Simulation summary

| Compound | Space group | System | Theory | Remark | Result | experimental value |
|---|---|---|---|---|---|---|
| EuHfRh2 | No. 123 | - | r²SCAN | - | magnitude of the Hf quadrupole coupling constant 121 MHz; highest nuclear quadrupole resonance frequency of hafnium 26.0 MHz; electric field gradient V_zz at Rh 1.63 ×10²¹ V/m²; EFG asymmetry parameter η at the Rh site 0.00 | - |
| orthorhombic ZnGeN2 | No. 33 | +1% axial strain in the [100] direction | GGA-PBEsol | - | lowest zone-center optical phonon frequency (negative if imaginary) 126.1 cm-1; ε_∞ (isotropic average) 6.084; orientationally averaged refractive index in the long-wavelength limit 2.466 | ZnGeN2 (Pna21): refractive index 2.46 (film, at 632.8 nm, along c, ellipsometry) |
| PtV2Se6 | No. 12 | two-dimensional (2D) nanosheet, 1-layer-thick film | r²SCAN+D3(BJ) | - | magnetic moment 0.26 μ_B/atom | - |
| Cd6S2Se3Te | Pm | -1.6% uniaxial strain along [001] | HSE06@PBE | - | calculated band gap E_g 1.13 eV | - |
| ZnIn3AsTe4 | No. 1 | - | HSE06+SOC | - | Seebeck coefficient along the maximum-conductivity direction at zero doping and T = 600 K -635 uV/K; Seebeck coefficient along the maximum-conductivity direction at zero doping and T = 900 K -429 uV/K; undoped Seebeck coefficient along the second-best conducting direction at 600 K -661 uV/K; undoped Seebeck coefficient along the second-best conducting direction at 900 K -393 uV/K; intrinsic Seebeck coefficient along the least conductive principal axis at 600 K -593 uV/K; intrinsic Seebeck coefficient along the least conductive principal axis at 900 K -353 uV/K | - |
| Ag2AuGaF6 | No. 12 | - | r²SCAN | - | electron eff. mass (5° off the (100) normal) 0.53 m_0; effective mass of electrons along the crystallographic b axis 1.3 m_0; electron effective mass along a direction 5° from [001] 2.1 m_0 | - |
| CsKZrS3 | No. 15 | substitutional Ba impurity at the Cs site (Ba_Cs) | r²SCAN+rVV10 with HSE06 band edges | further charges may be stable | charge-state transition level (0/+1) referenced to the VBM 2.25 eV; charge-state transition level (0/+1) under the CBM 0.75 eV | - |
| C11H14BCoF4 | No. 9 | - | r²SCAN+rVV10 | - | mean atomic volume 9.1 A^3/atom | - |
| Ir4Pt | No. 71 | - | r²SCAN | - | calculated band gap E_g 0.00 eV | - |
| Na5Hf2F13 | No. 12 | H interstitial (H_i), at the chemical potential limit most favorable to the defect | r²SCAN with HSE06 band edges | - | formation energy for E_F in the middle of the band gap 1.08 eV | - |
| CrZrNbN3 | No. 107 | - | HSE | - | magnetic moment 0.41 μ_B/atom | - |
| euclase (BeAlSiO4(OH)) | - | for T = 300 K | r²SCAN | - | heat capacity at constant volume (C_v) 2.67 MJ/(m³ K) | - |
| CuScOS | R-3m | - | r²SCAN | - | rms displacement of S along c at 298 K 0.076 Å; S RMS displacement ⊥ c at 298 K 0.084 Å | - |
| PdRuMoO6 | P312 | - | r²SCAN | - | density ρ 6.83 g/cm3; formation energy ΔE_cp relative to the most competing phases 143 meV per atom; E_coh per atom 4.98 eV/atom; N(E_F) 0.20 per eV per atom | - |
| PtSe (101) | No. 131 | - | r²SCAN | - | surface ionization potential 5.41 eV | - |
| Pb3ZrTi2O9 (110) | No. 25 | terminated by half a layer of O over PbTiO, 2 O and PbZrO | r²SCAN | - | half the trace of the surface stress tensor (tensile positive) 1.2 N/m | - |
| Ta3CoNi2Si3 | No. 156 | - | GGA-PBEsol | doubtful: the average over energy may be far from the value at the Fermi level itself, and can even change the other way | near-Fermi-level density of states (DOS, window half-width ≈ 0.2 eV) 0.544 states/eV per atom | - |
| La3Sn | Pm-3m | - | r²SCAN | - | mean atomic volume 32.1 A^3/atom | volume 33.65 Å³/atom (diffraction) |
| TaWMo | Fmm2 | - | r²SCAN | - | Ta 5d PDOS at E_F (states/eV/Ta atom) 0.40; W 5d PDOS at E_F (states/eV/W atom) 0.33; Mo 4d PDOS at E_F (states/eV/Mo atom) 0.36 | - |
| C13H13O5PW | No. 2 | - | HSE | - | calculated band gap E_g 3.74 eV | - |
| Au4Cu3 | I4/mmm | - | SevenNet-l3i5 (machine-learned potential) | without LO-TO splitting | highest optical phonon frequency at Γ 199 cm-1 | - |
| SnGeS3 (110) | No. 14 | terminated by Sn over S, from the bulk band edges | r²SCAN+rVV10 | - | surface EA 3.41 eV | - |
| Fm-3m Co2FeAl(110) on Pnma LaGaO3(100) | - | - | r²SCAN+rVV10 with HSE06 band edges | this method failed a lab check: a barrier's change between two metals on one substrate | n-type Schottky barrier 1.95 eV; p-type Schottky barrier 3.55 eV | - |
| rutile SnO2 | - | substitutional P impurity at the Sn site (P_Sn) | HSE | further charges may be stable | charge-state transition level (0/+1) under the CBM 0.03 eV | - |